Task: estimate the r²SCAN result for In2GaP3 in I-4m2.
Answer: lattice constant a 4.059 Å, lattice constant c 17.35 Å, density 4.558 g/cm³, mean distance to the nearest neighbour 2.470 Å, shortest distance from P to its first shell of neighbours 2.405 Å and longest distance from P to its first shell of neighbours 2.541 Å

Q: What does r²SCAN give for SrCaAg<sub>2</sub>As<sub>2</sub> in P-3m1?
A: The lattice constant a is 4.499 Å, the lattice constant c is 8.080 Å, the density is 5.783 g/cm³, the mean distance to the nearest neighbour is 2.821 Å and the mean distance from As to its 3 nearest neighbours is 2.599 Å.

Task: estimate the HSE06 result for MgV<sub>5</sub>O<sub>12</sub> in C2 (ε_[100] = +1%, uniaxial).
Answer: lattice constant a 10.10 Å, lattice constant b 8.998 Å, lattice constant c 5.776 Å, density 3.191 g/cm³, mean distance to the nearest neighbour 1.715 Å and shortest distance from Mg to its first shell of neighbours 2.060 Å

Task: estimate the r2SCAN+rVV10 result for 2H-MoTe2 in P63/mmc (-0.75% biaxial strain in the (11-20) plane).
Answer: lattice constant a 3.525 Å, lattice constant c 14.07 Å, density 7.662 g/cm³, mean distance to the nearest neighbour 2.714 Å, shortest distance from Mo to its first shell of neighbours 2.714 Å and longest distance from Mo to its first shell of neighbours 2.720 Å
When unstrained MoTe2 (2H, P63/mmc) is measured, a = 3.519, c = 13.964 Å (slightly Te-deficient, MoTe2-x with x 0.01-0.1). When unstrained MoTe2 (hexagonal, P63/mmc) is measured, the density is 7.7 g/cm³ (298 K).

Q: What does GGA-PBEsol give for Gd<sub>2</sub>Si<sub>2</sub>O<sub>7</sub> in C2/m?
A: The lattice constant a is 6.947 Å, the lattice constant b is 9.084 Å, the lattice constant c is 4.750 Å, the density is 5.459 g/cm³, the mean distance to the nearest neighbour is 1.752 Å and the β of the conventional cell is 101.5 °.
When Gd2Si2O7 (type E (orthorhombic), Pna21) is measured, the density is 5.51 g/cm³ (powder, X-ray density).

Q: What does r²SCAN give for Ba<sub>3</sub>Sr<sub>2</sub>CaPd<sub>3</sub>Ag<sub>3</sub> in C2?
A: The lattice constant a is 10.43 Å, the lattice constant b is 11.75 Å, the lattice constant c is 6.455 Å, the density is 5.754 g/cm³, the mean distance to the nearest neighbour is 3.048 Å and the β of the conventional cell is 112.0 °.

Task: estimate the HSE06 result for Cl substituting for F in Rb2ZrF6 in P-3m1 (1 in 18).
Answer: lattice constant a 6.335 Å, lattice constant c 5.025 Å, mean distance from the doped site to its nearest neighbour 2.526 Å and change in volume per atom 6.166 %

Task: estimate the r²SCAN result for VTiCN in R3m.
Answer: lattice constant a 2.967 Å and lattice constant c 29.06 Å

Q: What does GGA-PBEsol give for Bi<sub>2</sub>O<sub>2</sub>Te in I4/mmm?
A: The lattice constant a is 3.968 Å, the lattice constant c is 12.62 Å, the density is 9.652 g/cm³ and the mean distance to the nearest neighbour is 2.548 Å.
In the lab, it shows a = 3.98, c = 12.7 Å (tetragonal layered).

Q: What does r²SCAN give for Ir<sub>3</sub>Co<sub>4</sub> in Imm2 (remark: not the ground state)?
A: The lattice constant a is 2.646 Å, the lattice constant b is 3.627 Å, the lattice constant c is 18.21 Å, the density is 15.43 g/cm³ and the mean distance to the nearest neighbour is 2.518 Å.

Task: estimate the revTPSS result for pyrite-type MnTe<sub>2</sub> in Pa-3.
Answer: lattice constant a 6.533 Å
As measured, MnTe2 (Pa-3) has a = 6.95 Å (C2 (pyrite type), diffraction).

Q: What does GGA-PBE give for A15 Nb3Ge in Pm-3n?
A: The lattice constant a is 5.163 Å.
Experiment gives Nb3Ge (Pm-3n) a = 5.174 Å (A15, neutron irradiated to 3.4e19 n/cm2, disordered, X-ray diffraction).

Q: What does r²SCAN give for Ba<sub>2</sub>SrY<sub>3</sub>Ag<sub>3</sub>Sn<sub>3</sub> in Imm2?
A: The lattice constant a is 5.499 Å, the lattice constant b is 16.56 Å, the lattice constant c is 7.779 Å, the density is 6.135 g/cm³, the mean distance to the nearest neighbour is 3.298 Å and the shortest distance from Sr to its first shell of neighbours is 3.234 Å.

Q: What does GGA-PBE give for DyFe8Cd3 in R3m, #160?
A: The lattice constant a is 5.030 Å and the lattice constant c is 24.72 Å.

Task: estimate the HSE06 result for Pb<sub>4</sub>GaNbO<sub>8</sub> in Cmmm (2 GPa).
Answer: lattice constant a 5.532 Å, lattice constant b 12.87 Å, lattice constant c 5.532 Å, density 9.443 g/cm³, mean distance to the nearest neighbour 2.120 Å and mean distance from the Nb site to its 6 nearest neighbours 1.970 Å

Task: estimate the GGA-PBEsol result for AuAg<sub>4</sub>CuSn<sub>4</sub> in Pm ((001)-plane biaxial strain: +1%).
Answer: lattice constant a 5.981 Å, lattice constant b 4.669 Å, lattice constant c 7.501 Å, density 9.312 g/cm³, mean distance to the nearest neighbour 2.767 Å and shortest distance from Au to its first shell of neighbours 2.748 Å

Q: What does r²SCAN give for InAl3N4 in P3m1?
A: The lattice constant a is 3.203 Å, the lattice constant c is 10.46 Å, the density is 4.497 g/cm³, the mean distance to the nearest neighbour is 1.909 Å, the shortest distance from N to its first shell of neighbours is 1.866 Å and the longest distance from N to its first shell of neighbours is 2.068 Å.

Q: What does r²SCAN give for Ba<sub>2</sub>AgAu<sub>4</sub>Sb<sub>3</sub> in P-4m2 (ε_[110] = +1.5%, uniaxial)?
A: The lattice constant a is 4.874 Å, the lattice constant c is 10.98 Å, the density is 9.776 g/cm³, the mean distance to the nearest neighbour is 2.932 Å, the shortest distance from Ag to its first shell of neighbours is 2.789 Å and the longest distance from Ag to its first shell of neighbours is 2.789 Å.

Task: estimate the r²SCAN result for an As-on-Ge substitution in HfRh<sub>6</sub>Ge<sub>3</sub>P in P-6m2 (1 out of 9).
Answer: lattice constant a 7.049 Å, lattice constant c 3.758 Å, mean distance from the doped site to its 6 nearest neighbours 2.487 Å and change in volume per atom 0.153 %

Q: What does r²SCAN give for a vanadium-on-W substitution (next to 2 Se and 4 Te) in a sheet of W<sub>2</sub>SeTe<sub>3</sub> (1 out of 12)?
A: The lattice constant a is 3.498 Å, the lattice constant b is 6.055 Å, the height between the outermost atoms is 3.683 Å, the mean distance from the doped site to its 6 nearest neighbours is 2.631 Å and the change in area per atom is 0.105 %.

Task: estimate the r²SCAN result for Ti<sub>5</sub>Si in R32 (2.5 GPa).
Answer: lattice constant a 5.001 Å, lattice constant c 13.20 Å, density 4.659 g/cm³, mean distance to the nearest neighbour 2.713 Å, shortest distance from Si to its first shell of neighbours 2.683 Å and longest distance from Si to its first shell of neighbours 2.895 Å

Q: What does r²SCAN give for Ni<sub>5</sub>Si<sub>3</sub> in P6<sub>3</sub>/mcm?
A: The lattice constant a is 6.635 Å and the lattice constant c is 4.664 Å.

Task: estimate the GGA-PBEsol result for GeBi<sub>2</sub>Se<sub>4</sub> in R-3m ((0001)-plane biaxial strain: -1.6%).
Answer: lattice constant a 3.797 Å, lattice constant c 40.94 Å, density 7.858 g/cm³, mean distance to the nearest neighbour 2.767 Å, shortest distance from Se to its first shell of neighbours 2.652 Å and longest distance from Se to its first shell of neighbours 3.017 Å

Task: estimate the HSE06 result for GaAl<sub>3</sub>AsSb<sub>3</sub> in Amm2 (1 GPa).
Answer: lattice constant a 4.258 Å, lattice constant b 8.511 Å, lattice constant c 12.02 Å, density 4.505 g/cm³, mean distance to the nearest neighbour 2.561 Å and shortest distance from Sb to its first shell of neighbours 2.611 Å